First-principles data

PET-MAD-S 1.6 (machine-learned potential) run on rubidium lanthanum fluoride RbLaF4 in P4/mmm, No. 123 finished: volume per atom = 18.2 A^3/atom; vs expt.: RbLaF4 (Pnma): volume 16.84 Å³/atom (295 K, diffraction)
a dielectric-dependent hybrid+SOC run on AgNbO3/Ca0.5Ba0.5TiO3 heterostructure on SrTiO3(001) finished: VBO (first layer relative to the second layer) = 0.651 eV, computed band gap Eg of the first layer = 2.178 eV, computed band gap Eg of the second layer = 3.390 eV
r2SCAN+rVV10 run on InGaSeS2 in Cmc21, No. 36, at a temperature of 300 K finished: median group velocity of heat-carrying phonons along the direction of highest thermal conductivity = 1.7 km s⁻¹, median heat-carrier lifetime in the most thermally conductive direction = 24 ps
PET-MAD-S 1.6+D3(BJ) (machine-learned potential) run on rubidium lanthanum molybdenum oxide RbLaMo2O8 in P4/nnc, No. 126, barium-on-rubidium substitution, site fraction 1/4 finished: substitutional energy = -2.42 eV